r2SCAN run on LaO3Y (No. 5) finished: ωLO,max = 580 cm⁻¹
PBEsol run on AuCdNiSr (No. 160), +4.5% biaxial strain parallel to (11-20), zero out-of-plane strain finished: lowest optical-branch frequency at the BZ center (negative for an imaginary mode) = 55.39 cm⁻¹
r2SCAN run on Ba2Cu3O5 (Cmmm) finished: enthalpy of formation = -1.62 eV per atom
r2SCAN run on Gd3NSe3 (No. 62) finished: energy above the convex hull = 0.0 meV/atom, cohesive energy = 5.58 eV per atom, calculated density = 7.17 g/cc
r2SCAN run on ordered W0.75Mo0.25S2 (No. 187) finished: powder SHG coefficient = 3.47 pm/V, largest nonlinear optical coefficient d with fundamental and second harmonic polarised in the same direction = 5.02 pm/V, Miller's delta = 0.004 pm/V
r2SCAN run on ordered Ba1.5Sr0.5YSbO6 (No. 146) finished: theoretical Eg (with SOC) = 4.76 eV
optB86b-vdW run on Ca2GeO4 (No. 70) finished: mean atomic volume = 14.1 Å³ per atom; vs experiment: Ca2GeO4 (Pnma): volume = 14.46 Å³/atom (295 K, diffraction)
r2SCAN+rVV10 run on melt-quenched amorphous 55.6PbO–11.1Bi2O3–11.1BaO–22.2TeO2 (mol%) (remark: a learned potential made the glass) finished: mass density (ρ) = 7.35 g/cc
r2SCAN run on Co5Hf4Zn (No. 123) finished: total spin magnetization with SOC = 3.00 μB per formula unit
r2SCAN run on Ga2PdYb (No. 63) finished: bulk elastic modulus = 90 GPa
LDA run on Au5Ti (No. 65), P = 20 GPa finished: density of states within about 0.2 eV of the Fermi energy = 0.855 states/eV per atom, maximum spin magnetic moment on a single atom = 0.000 μ_B, spin polarisation near the Fermi level = 11.16 %
PET-OMat-S (machine-learned potential) run on D023 InPd3 finished: lowest optical-branch frequency at the BZ center (negative for an imaginary mode) = 95.32 cm⁻¹
r2SCAN+U run on KO2Pu (No. 166) finished: modulus of the oxygen nuclear quadrupole coupling e²Qq/h = 0.400 MHz, frequency of the uppermost O NQR line = 0.110 MHz
r2SCAN run on Sc3Os3BeGe2 (P-62m), (10-10) surface finished: surface energy per unit area = 2.02 J/m²
r2SCAN run on Ca2Ga3Rh4Zn(101) slab (No. 115), half a plane of Ca termination above RhZn finished: workfunction = 3.40 eV
r2SCAN+rVV10 run on RbLiSnO2 (C2/m) finished: average QTAIM charge of Rb = 0.82 e, average QTAIM charge of Li = 0.87 e, average QTAIM charge of Sn = 1.19 e, average QTAIM charge of O = -1.44 e